First-principles data

| Compound | Space group | Case | expt. | Theory | Volume [Å3/atom] |
|---|---|---|---|---|---|
| C<sub>2</sub>H<sub>6</sub>N<sub>10</sub>S<sub>2</sub> | P-1, no. 2 | +0.5% (001) biaxial strain | - | rVV10 | 10.7 |
| GeMn<sub>6</sub>V<sub>5</sub> | Cmmm, no. 65 | - | - | r²SCAN | 13.5 |
| Ca<sub>2</sub>MgSi<sub>2</sub>O<sub>7</sub> (dicalcium magnesium disilicate) | P-42<sub>1</sub>m, no. 113 | - | volume = 12.81 Å³/atom (diffraction) | SevenNet-0 (machine-learned potential) | 13.2 |
| TaTiB4 | P6/mmm | - | - | DFT-LDA | 8.5 |
| Al<sub>4</sub>CuIrNi<sub>4</sub> | Cm, no. 8 | -1.5% (100) biaxial strain | - | GGA-PBEsol | 11.8 |
| C12H10CuN12 | P-1 | - | volume = 10.92 Å³/atom (293 K, diffraction) | rVV10 | 10.5 |
| chalcopyrite As<sub>2</sub>BeSn | - | - | - | HISS | 21.8 |
| AgCsTe<sub>3</sub>Th | Cmcm, no. 63 | - | - | r2SCAN+rVV10 | 36.8 |
| Al<sub>3</sub>NiRu<sub>2</sub> | P4/mmm, no. 123 | uniaxial strain ε = -0.8% along [001] | - | AM05 | 12.7 |
| FePtAl2 | P4/mmm | - | - | r²SCAN | 12.8 |
| As<sub>2</sub>KRbS<sub>4</sub> | C2, no. 5 | - | - | r2SCAN+rVV10 | 29.1 |
| NiSeSn | Pca2<sub>1</sub>, no. 29 | - | - | r²SCAN | 18.6 |
| C<sub>2</sub>IrZr<sub>4</sub> | Cmcm, no. 63 | - | - | r²SCAN | 16.3 |
| LaIr3Si2 | P6/mmm | - | - | r²SCAN | 16.8 |
| CsInS2 | R-3m | - | - | r²SCAN | 27.1 |
| GeO<sub>8</sub>Sn<sub>3</sub> | Immm, no. 71 | - | - | r²SCAN | 11.4 |